tetragonal TiNbPdCu [#99] | r²SCAN | energy above the hull (EAH) 87 meV atom⁻¹ | cohesive energy Ec 5.03 eV atom⁻¹ | density of states at the Fermi energy 0.63 per eV per atom | Sommerfeld constant without mass enhancement 5.92 mJ/(mol K²) | theoretical density 8.44 g/cc
Ca2Au2GaAl3 [Cm] | r²SCAN | energy above the hull (EAH) 44 meV atom⁻¹ | cohesive energy Ec 3.70 eV atom⁻¹ | density of states at the Fermi energy 0.28 per eV per atom | Sommerfeld constant without mass enhancement 5.28 mJ/(mol K²) | theoretical density 6.53 g/cc | formation energy with SOC -0.647 eV atom⁻¹
tetragonal Ti₂RuPd [#123] | r²SCAN | energy above the hull (EAH) 62 meV atom⁻¹ | cohesive energy Ec 5.58 eV atom⁻¹ | density of states at the Fermi energy 0.98 per eV per atom | Sommerfeld constant without mass enhancement 9.28 mJ/(mol K²) | theoretical density 8.38 g/cc
Ni7Pt3 [Pmm2] | r²SCAN | energy above the hull (EAH) 70 meV atom⁻¹ | cohesive energy Ec 4.99 eV atom⁻¹ | density of states at the Fermi energy 1.07 per eV per atom | Sommerfeld constant without mass enhancement 25.2 mJ/(mol K²) | theoretical density 13.58 g/cc | formation energy with SOC -0.024 eV atom⁻¹ [expt.: Pt0.3Ni0.7 (alloy, Fm-3m): formation enthalpy = -7.811 kJ/mol (298 K, solid solution, from solid Pt and Ni)]
orthorhombic Mg₅Ag₂In₂ [#64] | r²SCAN | energy above the hull (EAH) 99 meV atom⁻¹ | cohesive energy Ec 2.19 eV atom⁻¹ | density of states at the Fermi energy 0.37 per eV per atom | Sommerfeld constant without mass enhancement 7.74 mJ/(mol K²) | theoretical density 4.71 g/cc
tetragonal TaCuSi₂ [#129] | r²SCAN | energy above the hull (EAH) 0.0 meV atom⁻¹ | cohesive energy Ec 5.66 eV atom⁻¹ | density of states at the Fermi energy 0.16 per eV per atom | Sommerfeld constant without mass enhancement 1.56 mJ/(mol K²) | theoretical density 9.00 g/cc | formation energy with SOC -0.356 eV atom⁻¹
cubic Ba₃SrNi [#221] | r²SCAN | energy above the hull (EAH) 83 meV atom⁻¹ | cohesive energy Ec 2.46 eV atom⁻¹ | density of states at the Fermi energy 0.78 per eV per atom | Sommerfeld constant without mass enhancement 9.15 mJ/(mol K²) | theoretical density 3.72 g/cc
hexagonal Sc₆MnBi₂ [#189] | r²SCAN | energy above the hull (EAH) 0.0 meV atom⁻¹ | cohesive energy Ec 4.05 eV atom⁻¹ | density of states at the Fermi energy 0.43 per eV per atom | Sommerfeld constant without mass enhancement 9.18 mJ/(mol K²) | theoretical density 5.76 g/cc | formation energy with SOC -0.478 eV atom⁻¹
orthorhombic Ag₃Sn [#25] | r²SCAN | energy above the hull (EAH) 67 meV atom⁻¹ | cohesive energy Ec 2.90 eV atom⁻¹ | density of states at the Fermi energy 0.30 per eV per atom | Sommerfeld constant without mass enhancement 2.80 mJ/(mol K²) | theoretical density 9.64 g/cc | formation energy with SOC 0.069 eV atom⁻¹ [expt.: Ag3Sn (Cu3Ti type (oP8), Pmmn): density = 9.93 g/cm³; Ag3Sn (Pmmn): formation enthalpy = -18.76 kJ/mol (298.15 K, solid-state EMF at 327-427 K)]
tetragonal TaCo₄Al₅ [#123] | r²SCAN | energy above the hull (EAH) 21 meV atom⁻¹ | cohesive energy Ec 4.97 eV atom⁻¹ | density of states at the Fermi energy 0.31 per eV per atom | Sommerfeld constant without mass enhancement 7.3 mJ/(mol K²) | theoretical density 7.40 g/cc | formation energy with SOC -0.485 eV atom⁻¹
MgPt7Sb2 [I4/mmm] | r²SCAN | energy above the hull (EAH) 17 meV atom⁻¹ | cohesive energy Ec 5.11 eV atom⁻¹ | density of states at the Fermi energy 0.44 per eV per atom | Sommerfeld constant without mass enhancement 10.4 mJ/(mol K²) | theoretical density 15.33 g/cc | formation energy with SOC -0.413 eV atom⁻¹
rhombohedral Y₈Sn₃Te₄Se [#166] | r²SCAN+rVV10 | energy above the hull (EAH) 7 meV atom⁻¹ | cohesive energy Ec 5.06 eV atom⁻¹ | density of states at the Fermi energy 0.25 per eV per atom | Sommerfeld constant without mass enhancement 9.6 mJ/(mol K²) | theoretical density 5.94 g/cc | formation energy with SOC -1.438 eV atom⁻¹